DFT results

Within r2SCAN meta-GGA, Zr3Ru2Pd [P4/mmm, #123] is found to have an interband ε2 (3 eV) of 14 and an interband ε2 (5 eV) of 12.
SnGeS2 [Pm, #6] was studied in r2SCAN + spin-orbit coupling, where its valence spin splitting equals 15 meV, its conduction spin splitting equals 0.00 meV and its conduction spin splitting coefficient α equals 0.17 eV Å.
Within r2SCAN+U, Tl3Cd2NiF9 [P-3m1, #164] is found to have a mean electron effective mass of 0.63 electron masses.
N-type conduction in PrAuGe [P63mc, #186] was studied in HSE06 hybrid DFT, where its Seebeck coefficient at 900 K (doping 1e+18 per cm³) equals -13 μV/K, its Seebeck coefficient at 900 K (doping 1e+19 per cm³) equals -13 μV/K, its Seebeck coefficient at 900 K (doping 1e+20 per cm³) equals -15 μV/K and its Seebeck coefficient at 900 K (doping 1e+21 per cm³) equals -34 μV/K.
Within r2SCAN+rVV10, Rb2LaScSe4 [P2/m] is found to have an energy above hull of 37 meV/atom, a cohesive energy of 4.55 eV/atom and a density of 4.57 g/cm³.
Co3TiO8 [P63mc] was studied in r2SCAN+U, where its quadrupole coupling size (Ti) equals 13.7 MHz and its highest NQR line (Ti) equals 2.93 MHz.
A complex of an Al substitutional on Ga and a Zn-site vacancy (Al_Ga–V_Zn) in InGaZnO4 [P2/m, #10] (an ordered alloy) was studied in r2SCAN meta-GGA (remark: the host may rearrange around Al_Ga–v_Zn(+1); a lower state of Al_Ga–v_Zn(+1) may be missing; Al_Ga–v_Zn can rearrange into a lower defect; the host may rearrange around v_Zn(+1); a lower state of v_Zn(+1) may be missing), where its binding energy (positive if they attract) (Al_Ga(0) + v_Zn(+1) → Al_Ga–v_Zn(+1)) equals 0.04 eV.
LaRhNiGa2 [I-4m2, #119] was studied in PET-OMat-S (machine-learned potential), where its lowest optical phonon at the zone centre (negative if imaginary) equals 92.31 cm⁻¹.
Within r2SCAN meta-GGA, Ag2HgIrF8 [P2/m, #10] is found to have a formation energy of -1.5 eV per atom.
Within r2SCAN+rVV10, Au2Se [P4/nmm, #129] is found to have a mean phonon frequency of 104 cm-1, a Debye temperature of the mean phonon frequency of 199 K, a widest phonon gap of 26 cm-1, a zero point energy of 19.3 meV/atom and an isochoric specific heat at 298 K of 0.154 J/(g K).
AlTaO4 [C2/m, #12] was studied in r2SCAN meta-GGA, where its net magnetic moment equals 0.0 μB per atom.
Within r2SCAN+rVV10 with HSE06 band edges, cubic BeS (110) contacted by rhombohedral Bi (01-12) (remark: this method failed a lab check: a barrier's change between two metals on one substrate) is found to have an electron barrier of 1.02 eV and a hole barrier of 3.05 eV.
Within PBE+D3, cubic ZrO2 [Fm-3m, #225] (remark: without LO-TO splitting) is found to have a highest zone-center phonon frequency of 563 cm⁻¹. When ZrO2 (monoclinic, P21/c) is measured, the highest zone-centre phonon is 757 cm⁻¹ (highest Raman-active mode, Raman spectroscopy).
The (0001) surface of VSn2 [P6422] (7.3 Å film) was studied in HSEsol (remark: doubtful), where its work function equals 4.3 eV.
Cu2InGaS4 [I-42m] was studied in r2SCAN + spin-orbit coupling (remark: The undoped crystal's own electrons and holes change the coefficient by 10 μV/K or more up to 10¹⁸ per cm³ at 600 K and up to 10¹⁹ at 900 K, and the second set's often at heavier doping and lower temperature too. Those values, of which some even have their sign reversed, hang on the gap, and on giving electrons and holes the same relaxation time. r2SCAN usually makes a gap too narrow. HSE06 gives these bands a gap of 1.42 eV), where its undoped Seebeck coefficient with scattering by density of states (300 K) equals -948 μV/K, its undoped Seebeck coefficient with scattering by density of states (600 K) equals -462 μV/K and its undoped Seebeck coefficient with scattering by density of states (900 K) equals -296 μV/K.
Within r2SCAN meta-GGA, Y2TiPt9 [P4/mmm, #123] is found to have a colour CIELAB (L*) of 82, a colour CIELAB (a*) of 0.00, a colour CIELAB (b*) of -3 and a colour CIELAB (C*) of 3.
Within r2SCAN meta-GGA, Zn5Se4S [P3m1, #156] (at 300 K) is found to have a median free path (heat carriers) of 180 nm, a median speed (heat carriers) of 2.2 km/s and a median lifetime (heat carriers) of 70 ps.
Al4CO4 [Cmc21, #36] was studied in r2SCAN meta-GGA, where its volume equals 12 Å³ per atom. Measurements on it find a volume of 12.46 Å³/atom (diffraction).
KTe [Pbam, #55] (-1.6% biaxial strain in the (001) plane) was studied in HSE06 hybrid DFT, where its calculated smallest direct gap equals 1.681 eV.
GeSiC2 [P-6m2] was studied in TM, where its calculated smallest direct gap equals 1.719 eV.
Within r2SCAN meta-GGA, Zr3Ru4In(10-11) surface [R-3m, #166] (terminated by half a layer of In over Ru) is found to have a surface energy of 2.4 J/m².
Within GGA-PBEsol, Cd2Sn2BiAs3 [C2] is found to have a lowest optical phonon at the zone centre (negative if imaginary) of 31.40 cm⁻¹.
SrTcF6 [R-3, #148] was studied in HSE06 hybrid DFT, where its calculated least direct gap equals 5.85 eV.
Within LDA against the same mixture relaxed again, X2-Sc2SiO5 [C2/c, #15] (compare: mixture) is found to have an energy in LDA above the mixture of its competing phases of 21 meV per atom.